Computed values

Sc₃HfCo₄ (Pmmm), (001) plane strained biaxially by -0.75% by PBEsol+DMFT => Sommerfeld parameter γ 23.440 mJ/(mol K²)
Ni₇GaAs₂ (I4/mmm), (001) plane strained biaxially by +1% by PBEsol+DMFT => Sommerfeld parameter γ 15.55 mJ/(mol K²)
Nb₃Pd (Pm3̄n) by PBEsol+DMFT => Sommerfeld parameter γ 11.396 mJ/(mol K²)
PrNi₅ (P6/mmm), under biaxial strain of +2.4% in the (0001) plane, other dimensions fixed by PBEsol+DMFT => Sommerfeld parameter γ 40.518 mJ/(mol K²); vs experiment: unstrained PrNi5 (hexagonal, P6/mmm): Sommerfeld coefficient = 40.02 mJ/(mol K²)
Hf₈NiCo₃ (P4/mmm), under biaxial strain of +2.25% in the (001) plane, other dimensions fixed by PBEsol+DMFT => Sommerfeld parameter γ 56.29 mJ/(mol K²)
Ta4Nb3 (P6/mmm) by PBEsol+DMFT => Sommerfeld parameter γ 18.130 mJ/(mol K²)
Ir₁₂Co₂Ni (I4/m), (001) plane strained biaxially by +1.6% by PBEsol+DMFT => Sommerfeld parameter γ 60.03 mJ/(mol K²)
CrP₄ (C2/c) by PBEsol+DMFT => Sommerfeld parameter γ 4.430 mJ/(mol K²)
Ti2TaSn (Fm-3m) by PBEsol+DMFT => Sommerfeld parameter γ 9.380 mJ/(mol K²)
CuClI (010) (P1̄), 11.7 Å thin film by PBEsol+DMFT => Sommerfeld parameter γ 3.543 mJ/(mol K²)
Pd₄In₃ (I4/mmm), with the lattice vectors of Ag₄In₃ by PBEsol+DMFT => Sommerfeld parameter γ 6.804 mJ/(mol K²)
MoP (Pnma) by PBEsol+DMFT => Sommerfeld parameter γ 2.858 mJ/(mol K²); vs experiment: MoP (P-6m2): Sommerfeld coefficient = 2.38 mJ/(mol K²) (from the heat capacity, on a single crystal)